Formula  Space group  Case  observed  Method  Remark  Result
trigonal Mg2CaCs3Cl9  P-3m1, No. 164  -  -  r2SCAN+rVV10  -  principal EFG component Vzz at the Ca site -0.22 ×10²¹ V/m²; (Vxx − Vyy)/Vzz at the Ca site 0.00; magnitude of the Ca quadrupole coupling constant 0.220 MHz; position of the highest-frequency peak in the calcium NQR spectrum 0.047 MHz; principal EFG component Vzz at the Mg site 0.033 ×10²¹ V/m²; (Vxx − Vyy)/Vzz at the Mg site 0.00
rhombohedral ZrHSCl  R3m, No. 160  -  -  r2SCAN+rVV10  -  theoretical smallest valence-to-conduction band separation at the same k-point 2.50 eV
cubic SnSc3C  Pm-3m, No. 221  -  -  DFT-r2SCAN  -  Sc 3d partial density of states at the Fermi level per eV per Sc atom 0.78; Sn 5s partial density of states at the Fermi level per eV per Sn atom 0.001; Sn 5p partial density of states at the Fermi level per eV per Sn atom 0.010; C 2p partial density of states at the Fermi level per eV per C atom 0.030
CaFeAsF  P4/nmm  -  CaFeAsF (Cmme): bulk modulus 89.4 GPa (powder, 40 K, synchrotron XRD in helium)  DFT-r2SCAN  -  band gap pressure coefficient -34.7 meV/GPa; theoretical bandgap volume deformation potential αV 2.47 eV; theoretical volume deformation potential of the minimum direct band gap 2.49 eV; volume scaling exponent of the magnetic moment 0.51; bulk modulus −V(∂P/∂V) 71.1 GPa
tetragonal Bi2SnGaAl  I-4m2, No. 119  -  -  DFT-r2SCAN  -  density of states within about 0.4 eV of the Fermi energy 0.468 states/eV per atom
cubic Fe2NbSi  Fm-3m, No. 225  -  -  DFT-PBEsol  -  density of states within about 0.2 eV of the Fermi energy 0.745 states/eV per atom; average vF 1.700 10⁵ m/s; spin polarization near the Fermi level 93.26 %; Hill shear modulus 39.45 GPa; VRH-averaged elastic modulus E 112.6 GPa; stiffness matrix element C11 268.8 GPa
tetragonal In4ZnSr5  P4/mmm, No. 123  -  -  DFT-r2SCAN  -  unscreened plasma frequency 4.83 eV; RMS Fermi velocity 7.29 ×10⁵ m/s; λ × ρ0 16.1 ×10⁻¹⁶ Ω m²; lowest free-carrier plasma energy 4.07 eV; maximum Drude plasma frequency 5.17 eV; product of bulk resistivity and mean free path (ρ0λ) along the optimal axis 14.5 ×10⁻¹⁶ Ω m²
rhombohedral potassium iodate  -  -  -  DFT-HSE06  without LO-TO splitting  ω_max(Γ) 786 cm^-1
monoclinic C12H10MgO5S  C2/c, No. 15  nitrogen-on-oxygen substitution (NO), 8f site at (0.02, 0.24, 0.97)  -  r2SCAN+rVV10 with HSE06 band edges  -  E(0/1−) - E_VBM 1.62 eV; E_CBM - E(0/1−) 2.56 eV
rhombohedral CaSnS3O12  R3c, No. 161  -  -  DFT-r2SCAN  -  Kurtz–Perry effective second-harmonic generation coefficient dKP 0.53 pm/V; largest nonlinear optical coefficient d with fundamental and second harmonic polarised in the same direction 1.00 pm/V; Miller's ratio 0.194 pm/V
Li8TeCl6  Fm-3m  -  -  DFT-HSE06  -  theoretical smallest valence-to-conduction band separation at the same k-point 2.22 eV; theoretical electronic band gap Eg with SOC included 2.01 eV
tetragonal PtK5O2Te  P4/mmm, No. 123  -  -  r2SCAN+rVV10  -  hole eff. mass (ab plane) 8.2 m_e